CoZr (CsCl type, Pm-3m, 2 atoms per cell) by measurement -> volume of the unit cell 32.19 Å³, or 16.09 Å³ per atom
ZnC6PO6N3H10 (P-1, Z = 2, 100 K, diffraction) by measurement -> volume of the unit cell 514.2 Å³, or 9.52 Å³ per atom
FePd3 (AuCu3 type, Pm-3m, Z = 1, 296 K, partially ordered, 12% Pd on Fe sites, neutron powder diffraction) by measurement -> volume of the unit cell 57.16 Å³, or 14.29 Å³ per atom
TbTi2Ga4 (YbMo2Al4 type, I4/mmm, 14 atoms per cell) by measurement -> volume of the unit cell 246.2 Å³, or 17.59 Å³ per atom
FeF2 (rutile, P42/mnm, Z = 2, single crystal, 298 K, single-crystal X-ray diffraction) by measurement -> volume of the unit cell 72.96 Å³, or 12.16 Å³ per atom
LaPt2 (alloy, Fd-3m, Z = 8, quoted from crystallographic handbooks) by measurement -> volume of the unit cell 470.9 Å³, or 19.62 Å³ per atom
BaMgF4 (orthorhombic BaZnF4 type, Cmc21, Z = 4, single crystal, Cmc21 setting, single-crystal diffraction data from literature) by measurement -> volume of the unit cell 348.7 Å³, or 14.53 Å³ per atom
RbBr (Fm-3m, 8 atoms per cell) by measurement -> volume of the unit cell 322.8 Å³, or 40.35 Å³ per atom